YZrGe$_{2}$ (P2$_{1}$/m, no. 11)
functional: r²SCAN+rVV10
shear modulus: 64 GPa
Young's modulus of elasticity: 159 GPa

Pt$_{12}$CuSn$_{3}$ (P4/mmm, no. 123)
functional: DFT-r2SCAN
number of electrons in occupied 5p states per Sn atom: 2.5
normalized first moment of the occupied Sn 5p projected density of states about E$_{F}$: -5.26 eV

BaSr$_{4}$Y$_{4}$ (I4/mmm, no. 139)
functional: DFT-PBEsol
formation energy per atom: 0.24 eV per atom

bowieite (dirhodium trisulfide), T = 600 K
functional: DFT-r2SCAN
cubic anharmonic force as a percentage of the harmonic force at classical thermal displacements: 16
four-phonon percentage of the total scattering rate of heat-carrying phonons: 4
percentage contribution of tunneling to thermal conductivity: 3

trimagnesium diphosphide (Mg$_{3}$P$_{2}$) (R$\bar{3}$c, no. 167)
functional: DFT-r2SCAN
in-plane (ab) electron effective mass: 0.74 m0
m$_{e}$*[001]: 0.46 m0

Rb$_{2}$TeBr$_{4}$I$_{2}$ (C2/m, no. 12)
functional: DFT-r2SCAN
lattice parameter a: 13.78 Å
unit cell dimension b: 7.829 Å
c-axis length: 7.988 Å
crystallographic density D$_{x}$: 4.091 g/cm³
mean nearest-neighbor separation: 2.975 Å
conventional unit-cell parameter β: 124.8 °

Zr3PtAl3 (Cmcm)
functional: DFT-r2SCAN
shear modulus: 64.6 GPa
Young's modulus of elasticity: 166 GPa
Poisson's coefficient ν: 0.29
crystallographic density D$_{x}$: 6.93 g/cm³
modulus of hydrostatic compression: 129 GPa
universal anisotropy index A^U: 2.2

Sc$_{2}$ZnN (Cmcm, no. 63)
functional: DFT-r2SCAN
magnitude of C$_{Q}$(N): 0.218 MHz
highest ν$_{NQR}$(N): 0.178 MHz

Rh$_{2}$Cu$_{3}$Zn$_{3}$ (Pmmm, no. 47)
functional: DFT-r2SCAN
real part of the dielectric function at 633 nm: -1.9
imaginary part of the dielectric function at 633 nm: 21

ordered Cs$_{0.75}$Na$_{0.25}$Pb (Cmcm, no. 63)
functional: DFT-r2SCAN
E$_{hull}$: 0.0 meV/atom
cohesive energy per atom: 2.20 eV per atom
crystallographic density D$_{x}$: 5.72 g/cm³
formation energy with SOC: -0.422 eV per atom

Sr3Pt4Zn4 (I-42m), neutral Pt vacancy, 33-atom cell
functional: BEEF-vdW
density of states N(E) averaged over approximately E$_{F}$ ± 0.4 eV: 0.356 states/eV per atom

InGa$_{5}$P$_{3}$Sb$_{3}$ (P3m1, no. 156)
functional: DFT-PBEsol
lowest Γ-point phonon frequency excluding acoustic modes (imaginary reported as negative): 26.40 1/cm

Ag2TeS3 (Cmc21)
functional: r²SCAN+rVV10
average QTAIM charge of Ag: 0.44 e
average QTAIM charge of Te: 1.15 e
average QTAIM charge of S: -0.68 e

Nb$_{5}$Os (001) surface (Cmmm, no. 65)
functional: RPBE
remark: on the Nb side of (001), next to Nb
RPBE energy barrier for N$_{2}$ dissociation from the molecularly adsorbed state: 0.92 eV
E$_{ads}$(dissociated N$_{2}$, adjacent fragments, RPBE): -3.56 eV

silver tungsten oxide (Ag$_{2}$WO$_{4}$) (Pnn2, no. 34)
functional: revPBE+D3
remark: the highest of several in any direction
LO phonon frequency at Γ: 860 1/cm

Ta$_{4}$CoBe (111) surface (I422, no. 97), without spin polarization
functional: DFT-r2SCAN
E$_{surf}$: 2.92 J m⁻²

BaGe$_{2}$Te$_{3}$ (P$\bar{3}$m1, no. 164)
functional: DFT-PBEsol
lowest Γ-point phonon frequency excluding acoustic modes (imaginary reported as negative): -25.69 1/cm

hexagonal MoTe$_{2}$(0001) on a CoCr$_{2}$O$_{4}$(111) substrate
functional: r²SCAN+rVV10
work of separation: 0.36 J m⁻²
shortest distance across the interface: 2.71 Å
interface dipole Δ: -0.52 eV

Mg$_{2}$CdZnO$_{4}$ (Amm2, no. 38)
functional: PET-OMAD-S+D3(BJ) (machine-learned potential)
Hill shear modulus: 33.35 GPa
E$_{VRH}$: 91.74 GPa
ν$_{H}$: 0.375
isotropic aggregate V$_{P}$: 5.919 km s⁻¹
transverse sound velocity v$_{t}$ of the polycrystalline aggregate: 2.644 km s⁻¹
Debye temperature from elastic wave velocities: 381.3 K

WMo2Se2Te4 (P3m1), +2% biaxial strain in the (0001) plane
functional: HISS
theoretical direct band gap: 0.600 eV

Ti$_{3}$AlC(100) on a BaHCl(001) substrate
functional: r²SCAN+rVV10
shortest distance across the interface: 2.51 Å
interface dipole Δ: 0.22 eV

Cu$_{2}$Pd$_{3}$O$_{8}$ (C2/m, no. 12)
functional: DFT-r2SCAN
mean Cu spin magnetic moment including the spin polarization it induces: 0.83 Bohr magnetons

Ti3PSe3 (I4132)
functional: DFT-r2SCAN
zz component of the Ti electric-field-gradient tensor in its principal axis system: -1.08 ×10²¹ V/m²
EFG asymmetry (Ti): 0.77
magnitude of C$_{Q}$(Ti): 6.47 MHz
highest ν$_{NQR}$(Ti): 1.30 MHz
zz component of the P electric-field-gradient tensor in its principal axis system: 0.03 ×10²¹ V/m²
zz component of the Se electric-field-gradient tensor in its principal axis system: 8.61 ×10²¹ V/m²

Suzuki phase Na$_{6}$CdCl$_{8}$, $\mathrm{Cd_{i}}$
functional: r²SCAN with HSE06 band edges
remark: further charges may be stable
0–0 transition energy for hole capture starting from charge state +1: 3.43 eV
lattice relaxation energy for hole capture by the +1 charge state: 1.42 eV
average phonon energy ⟨ħω⟩ for hole trapping at a defect of charge +1: 24 meV
lower bound on the Huang–Rhys factor S for hole capture in charge state +1: 59.0
classical NMP hole-capture barrier (initial charge state +1): 0.71 eV
E$_{em}$ (radiative h⁺ capture, initial charge +1): 2.01 eV

YSc12Al3 (P4/mmm)
functional: DFT-r2SCAN
g(E$_{F}$): 0.89 per eV per atom

Fe13Co2 (C2/m)
functional: r²SCAN + SOC
orbital moment μ$_{L}$ of Co for b-axis magnetisation: 0.065 Bohr magnetons

Hf3Ir2PdAl3 (P-62m)
functional: DFT-r2SCAN
electronic density of states N(E$_{F}$) with SO coupling: 0.44 per eV per atom

Y$_{2}$RhIr$_{3}$Si$_{4}$ (P$\bar{4}$m2, no. 115)
functional: DFT-r2SCAN
spectral reflectance R(λ) at 450 nm: 43 %
spectral reflectance R(λ) at 550 nm: 46 %
spectral reflectance R(λ) at 633 nm: 52 %
spectral reflectance R(λ) at 650 nm: 52 %

TlNpCl$_{6}$ (P$\bar{3}$1c, no. 163)
functional: r²SCAN+rVV10
electron DOS mass m$_{de}$: 7.5 m0
electron effective density of states (Nc) at 300 K: 5.2e+20 cm^-3
energy separation to the next conduction band of the same spin: 0.00 eV
energy of the opposite-spin conduction band minimum above the CBM: 0.75 eV
effective mass of a hole (m*$_{h}$): 1.9 m0
m$_{dh}$*: 1.1 m0

HfS3 (P21/m), +4.5% uniaxial strain along [010]
functional: rVV10
lowest Γ-point phonon frequency excluding acoustic modes (imaginary reported as negative): 68.03 1/cm

ZnSiAsP (Cc), holes
functional: r²SCAN + SOC
Seebeck coefficient (1e+18 cm⁻³ doping, 300 K): 398 uV/K
Seebeck coefficient (1e+19 cm⁻³ doping, 300 K): 222 uV/K
Seebeck coefficient (1e+20 cm⁻³ doping, 300 K): 115 uV/K
Seebeck coefficient (1e+21 cm⁻³ doping, 300 K): 50 uV/K

fcc gold, +3% [001] uniaxial strain
functional: PET-MAD-S 1.6 (machine-learned potential)
mean atomic volume: 17.9 Å3/atom
expt.: unstrained Au (Fm-3m): volume 16.96 Å³/atom (diffraction)